First-principles data

fluorite-type LaH2, (001) plane strained biaxially by +1% by r²SCAN -> lowest optical phonon frequency at Γ (imaginary shown as negative) 797.3 cm^-1, 300 K lattice-scattering resistivity in the basal plane 22.65 micro-ohm cm, phonon contribution to the c-axis resistivity at room temperature 21.36 micro-ohm cm, dimensionless electron–phonon coupling λel-ph 0.262, conduction-electron mean free path at room temperature 7.968 nm [lab value: unstrained LaH2 (Fm-3m): resistivity 30 μΩ cm (295 K)]
NbTaSi (P3m1) by r²SCAN -> lowest optical phonon frequency at Γ (imaginary shown as negative) 137.7 cm^-1, 300 K lattice-scattering resistivity in the basal plane 18.37 micro-ohm cm, phonon contribution to the c-axis resistivity at room temperature 28.66 micro-ohm cm, dimensionless electron–phonon coupling λel-ph 0.441, conduction-electron mean free path at room temperature 7.783 nm
InSb (Pa-3) by CHGNet 0.3.0 (machine-learned potential) -> lowest optical phonon frequency at Γ (imaginary shown as negative) 25.13 cm^-1
fluorite-type SrCl2 (Fm-3m), (001) plane strained biaxially by +3% by LDA -> lowest optical phonon frequency at Γ (imaginary shown as negative) 143.9 cm^-1
LiO (P4_2/mmc) by PET-OMAD-S (machine-learned potential) -> lowest optical phonon frequency at Γ (imaginary shown as negative) -852.5 cm^-1
WRuN (P4/nmm) by PET-MAD-S 1.6 (machine-learned potential) -> lowest optical phonon frequency at Γ (imaginary shown as negative) 77.46 cm^-1
zinc-blende InP (F-43m), -2% uniaxial strain along [111] by LDA -> lowest optical phonon frequency at Γ (imaginary shown as negative) 312.1 cm^-1
HgCuLiI4 (P222) by PBE -> lowest optical phonon frequency at Γ (imaginary shown as negative) 32.17 cm^-1